Calculated properties

r2SCAN predicts that hexagonal IrScZn (P-62m, No. 189) has a magnitude of C_Q(Zn) of 16.4 MHz and a highest zero-field quadrupole resonance frequency of the Zn nuclei of 4.52 MHz.
r2SCAN+rVV10 gives amorphous Te79Ge11Sb10 (remark: a learned potential made the glass) a mass density (ρ) of 5.65 g cm⁻³.
r2SCAN predicts that a neutral Mo vacancy in Ba2CaMoO6 (Fm-3m) (Mo-rich) has an E_f (unrelaxed) of 17.94 eV and a net moment change of 2 μB.
HSE06 gives tetragonal AlMoTi4 (P4/mmm, No. 123) a computed band gap E_g of 0.00 eV.
r2SCAN gives tetragonal Co2GeMn (P4/mmm, No. 123) a magnetization M of 1.25 μB/atom. In the lab, Co2GeMn (Fm-3m) shows a saturation moment per atom of 1.33 μB (bulk).
r2SCAN predicts that orthorhombic CaCuMg14 (Amm2, No. 38) has a Fermi-level density of states of 0.39 per eV per atom.
r2SCAN gives orthorhombic Ba2GeN2 (Cmce, No. 64) a zz component of the Ge electric-field-gradient tensor in its principal axis system of 20.6 ×10²¹ V/m², an EFG asymmetry (Ge) of 0.21, a magnitude of C_Q(Ge) of 97.7 MHz and a highest zero-field quadrupole resonance frequency of the Ge nuclei of 16.2 MHz.
r2SCAN predicts that Fr2KGdF6 (P-1) has a formation energy from the elements of -3.52 eV/atom.
r2SCAN+rVV10 predicts that monoclinic Ce2Rb2Se6V (C2/m, No. 12) has a density of states effective mass for electrons of 23 m_e, a CB effective density of states at room temperature of 2.8e+21 cm⁻³, a CB1–CB2 separation within the CBM spin channel of 0.00 eV, an energy offset to the CBM of the other spin channel of 0.34 eV, an effective hole mass of 25 m_e and a valence band DOS mass of 14 m_e.
rVV10 gives monoclinic HfSeTaTe3 (Pm, No. 6) (+1% equibiaxial strain in (001)) a cell volume per atom of 28.6 Å3/atom.
vdW-DF2 gives perovskite F3MnNa a K_0 of 63 GPa.
r2SCAN gives the 119Sn Mössbauer spectrum of hexagonal GaN2SnZr4 (P-6m2, No. 187) a chemical isomer shift of tin relative to SnO2 or CaSnO3 of 2.01 mm/s, a Sn quadrupole splitting of 2.30 mm/s, a zz component of the Sn electric-field-gradient tensor in its principal axis system of -27.7 ×10²¹ V/m² and an EFG asymmetry (Sn) of 0.00.
r2SCAN+U predicts that triclinic Ba2K3O6W (P-1, No. 2) has a convex hull distance ΔE_hull of 77 meV/atom and a calculated density of 5.18 g cm⁻³.
PBEsol gives monoclinic As2C6Sn2Ta2Ti7 (P2/m, No. 10) a formation energy from the elements of -0.82 eV/atom.
r2SCAN gives orthorhombic AsGePZn (I212121, No. 24) (remark: signs depend on the cell's orientation) a SHG tensor component d14 of 130 pm/V.
r2SCAN gives cubic Ni7Rh (Fm-3m, No. 225) a mean Bader basin volume V_Bader of Ni of 10.6 Å³ and a mean Bader basin volume V_Bader of Rh of 14.1 Å³.
r2SCAN predicts that orthorhombic C2La5Sn2 (Pbam, No. 55) (remark: metallic, and in good metals electrons carry most of the heat) has a ratio of bulk modulus to shear modulus of 2.11, a longitudinal wave velocity of 3.72 km s⁻¹, a v_t of 2.00 km s⁻¹, an average sound velocity of 2.24 km s⁻¹, a Debye temperature (Θ_D) of 218 K and a minimum lattice thermal conductivity κ_min of 0.46 W/(m·K).
r2SCAN with HSE06's shift gives amorphous Sb50Te20Se17Ge13 (remark: a learned potential made the glass; this method failed a lab check: Tauc gap, between like materials) a computed E_Tauc of 0.225 eV.
r2SCAN gives Sc2HfCo5B2 (P4/mbm) a nearest-neighbour Co–B distance of 2.07 angstrom, a nearest-neighbour Sc–B distance of 2.61 angstrom and a nearest-neighbour Hf–Co distance of 2.62 angstrom.
PBE0 predicts that CuAl2-type FeGe2 has a Fe spin magnetic moment m_s of 2.65 μB. As measured, it has an ordered moment of 1.2 μB (for Fe).
r2SCAN+rVV10 gives orthorhombic In2S5Sn2 (Pmmn, No. 59) a cell volume per atom of 24.3 Å3/atom.
r2SCAN+SOC gives tetragonal GeInPt5 (P4/mmm, No. 123) a cell volume per atom of 16.3 Å3/atom.
r2SCAN+rVV10 predicts that tetragonal Br4KPbRb (I4mm, No. 107) has an effective mass of holes in the a–b plane of 0.21 m_e.
r2SCAN predicts that perovskite BiO3Sr has a Bi 6s electron count per atom (filled states) of 1.4, an occupied Bi 6s band center relative to the valence band maximum of -8.96 eV, a Bi 6p electron count per atom (filled states) of 1.2, an occupied Bi 6p band center relative to the valence band maximum of -4.52 eV, an O 2p electron count per atom (filled states) of 5.1 and an occupied O 2p band center relative to the valence band maximum of -2.71 eV.